{"formula": "InTeBr", "sg": "P21/c", "case": "(20-1) face", "xc": "r2SCAN+rVV10", "surface formation energy [J/m2]": 0.19}
{"formula": "MgGeN2", "sg": "R-3m", "xc": "PBEsol", "minimum optical phonon frequency ω_min at the Γ point (imaginary modes negative) [cm⁻¹]": 213.2, "average high-frequency dielectric constant": 6.300, "zero-frequency electronic refractive index (directional average)": 2.510, "optical anisotropy Δn (ne − no)": -0.199}
{"formula": "CdSn3P8", "sg": "R-3", "xc": "PBEsol", "magnetization M [μB/atom]": 0.00}
{"formula": "BiCl3", "sg": "P21/c", "xc": "r2SCAN+D4", "heat of formation [eV/atom]": -1.17, "experiment": "BiCl3 (phase not stated): formation enthalpy = -0.9823 eV/atom (298 K)"}
{"formula": "AlI3", "sg": "Pnma", "xc": "r2SCAN+rVV10", "ρ [g/cm³]": 4.14, "formation energy ΔEcp relative to the most competing phases [meV atom⁻¹]": 20, "cohesive energy per atom [eV/atom]": 2.74, "experiment": "AlI3 (P21/c): density = 3.98 g/cm³ (288 to 298 K), cohesive energy = 209 kcal/mol (298 K)"}
{"formula": "Pd2HgF6", "sg": "P21/m", "xc": "r2SCAN", "maximum local magnetic moment [Bohr magnetons]": 1.31, "spontaneous magnetization [T]": 0.00, "E(lowest non-FM order) − E(FM) [meV per magnetic atom]": -165}
{"formula": "AuBa2N", "sg": "R-3m", "xc": "r2SCAN+rVV10", "G [GPa]": 19, "tensile modulus [GPa]": 49}
{"formula": "NdY2O3Br3", "sg": "P4/nmm", "xc": "r2SCAN", "volume per atom [Å^3/atom]": 21.6}
{"formula": "AlB2-type MgB2", "xc": "PET-OMAD-S (machine-learned potential)", "Hill shear modulus [GPa]": 121.8, "aggregate Young's modulus Y (VRH) [GPa]": 288.7, "elastic constant C11 [GPa]": 442.8, "elastic constant C12 [GPa]": 77.37, "elastic constant C13 [GPa]": 16.39, "elastic constant C33 [GPa]": 305.4, "experiment": "shear modulus = 115.3 GPa (ceramic, resonant ultrasound spectroscopy), Young's modulus = 273.5 GPa (ceramic, resonant ultrasound spectroscopy)"}
{"formula": "10^19.2 cm⁻³ Ta-doped WS2 from growth at 700 °C and anion share 0", "xc": "VASP (PBEsol with hybrid band edges)", "log₁₀ of the valence-band hole concentration in cm⁻³": 17.83, "supersaturation Δμ [eV]": -0.539}
{"formula": "IrCu", "sg": "P4/mmm", "xc": "LDA", "elastic constant C13 [GPa]": 243.5, "elastic constant C33 [GPa]": 289.2, "elastic constant C44 [GPa]": 120.4, "Poisson's ratio from the Hill-averaged bulk and shear moduli": 0.361, "longitudinal sound velocity vl (polycrystalline) [km/s]": 4.826, "vt (polycrystal) [km/s]": 2.250}
{"formula": "KRbTe", "sg": "F-43m", "xc": "PBEsol", "vt (polycrystal) [km/s]": 1.428, "Debye characteristic temperature from elastic data [K]": 131.4}
{"formula": "Ag3I2Cl", "sg": "R3m", "xc": "r2SCAN+D4", "electron DOS mass [m_0]": 0.24, "minimum energy separation to the next conduction band for states near the CBM [eV]": 2.14, "effective electron mass mn* in the direction of lowest mass [m_0]": 0.22, "effective electron mass mn* in the direction of largest mass [m_0]": 0.27, "interband spacing to the next-higher band at the electron band edge [eV]": 2.33, "hole density-of-states effective mass [m_0]": 4.08}
{"formula": "ordered Hf0.5Zr0.5", "sg": "P-6m2", "xc": "r2SCAN", "ρ [g/cm³]": 9.96, "formation energy ΔEcp relative to the most competing phases [meV atom⁻¹]": 10, "cohesive energy per atom [eV/atom]": 6.04, "D(EF) [per eV per atom]": 0.66}
{"formula": "Mo5Si3", "sg": "P63/mcm", "xc": "r2SCAN", "ρ [g/cm³]": 8.13, "formation energy ΔEcp relative to the most competing phases [meV atom⁻¹]": 101, "cohesive energy per atom [eV/atom]": 5.57, "D(EF) [per eV per atom]": 0.84, "experiment": "density = 8.17 g/cm³ (hexagonal, stabilized by carbon)"}
{"formula": "AlInSe3", "sg": "R3m", "xc": "r2SCAN+rVV10", "heat of formation [eV/atom]": -0.82}
{"formula": "Mo2FeLiO8", "sg": "P-1", "xc": "r2SCAN+U", "ρ [g/cm³]": 3.97, "formation energy ΔEcp relative to the most competing phases [meV atom⁻¹]": 0}
{"formula": "Ni8Ta8GeSi7", "sg": "Pm", "xc": "r2SCAN", "G [GPa]": 98, "tensile modulus [GPa]": 258}
{"formula": "delafossite CuAlO2", "sg": "R-3m", "case": "+1.5% uniaxial strain along [11-20], other dimensions held", "xc": "rigid-ion Morse (force field)", "strain energy per atom [meV atom⁻¹]": 1.904, "σ (uniaxial, tension positive) [GPa]": 4.059}
{"formula": "Na2InAlTe4", "sg": "I-4", "xc": "r2SCAN", "volume per atom [Å^3/atom]": 36.1}
{"formula": "W3Ta4", "sg": "I4/mmm", "xc": "r2SCAN", "ρ [g/cm³]": 17.80, "formation energy ΔEcp relative to the most competing phases [meV atom⁻¹]": 7, "D(EF) [per eV per atom]": 0.89}
{"formula": "TlNaSb2S4", "sg": "C2", "xc": "HSE06", "calculated electronic band gap [eV]": 1.04}
{"formula": "Mn3Co2O8", "sg": "Pmn21", "case": "transition: Curie", "xc": "r2SCAN+U fit to orders, Monte Carlo", "TC from Jij fitted to energies of spin configurations [K]": 158}
{"formula": "alpha-AgF2", "case": "2D slab, 1-layer slab", "xc": "rev-vdW-DF2", "cleavage energy Ecl [J/m2]": 0.54}